Calculated properties

Q: What does DFT-r2SCAN give for PbSn2GeS4 (R3m)?
A: The electron effective mass m* is 0.28 m_0.

Q: What does DFT-r2SCAN give for CaC2-I (I4/mmm) (-3% uniaxial strain along [110])?
A: The unit-cell parameter a is 3.826 Å, the lattice parameter c is 6.419 Å, the calculated density is 2.267 g cm⁻³, the nearest-neighbor distance averaged over all atoms is 1.697 Å, the shortest C–neighbor distance in the first coordination shell is 1.254 Å and the longest center-to-vertex distance in the C coordination polyhedron is 1.254 Å.
As measured, unstrained CaC2 (C11 tetragonal, I4/mmm) has a density of 2.22 g/cm³. As measured, unstrained CaC2 (I4/mmm) has a = 3.886, c = 6.401 Å (powder, diffraction).

Task: estimate the DFT-r2SCAN result for CaGeI4 (P21/m).
Answer: electron effective mass in the lightest direction 0.26 m_0, largest principal value of the conduction-band effective mass tensor 43.57 m_0, m*_DOS,e 2.49 m_0, energy separation to the next conduction band at the CBM 0.26 eV, smallest vertical gap to the next band up among states near the conduction band edge 0.13 eV and mh* along the lightest direction 1.33 m_0

Task: estimate the DFT-r2SCAN result for YNiSi3 (Cmmm).
Answer: net magnetization 0.00 μ_B/atom